First-principles data

When antisite N on the O site (N_O) in a-Si4N2O5 is calculated with DFT-HSE06 (remark: this method failed its lab check in oxides; a learned potential made the glass; HSE06 spreads holes too much in silica), the standard deviation over sites of the transition level above valence band (0/-1) is 0.42 eV.

We ran DFT-r2SCAN on InY6Se3S2 (C2/m, monoclinic) and found that its reflectance (450 nm) is 31 %, its reflectance (550 nm) is 38 %, its reflectance (633 nm) is 45 % and its reflectance (650 nm) is 47 %.

When Ni3Zr (P63/mmc) is measured, the volume is 13.27 Å³/atom (diffraction). We ran DFT-r2SCAN on Ni3Sn-type Ni3Zr and found that its volume is 12.8 Å³/atom.

When BiSc2Te (Pbcm, orthorhombic) is calculated with r²SCAN+rVV10, the elongation of the equilibrium shape is 1.08, the flatness of the equilibrium shape is 1.03, the mean surface energy of the equilibrium shape is 0.953 J/m², the formation energy of a 5 nm particle is -0.931 eV per atom and the sphericity of the equilibrium shape is 0.95.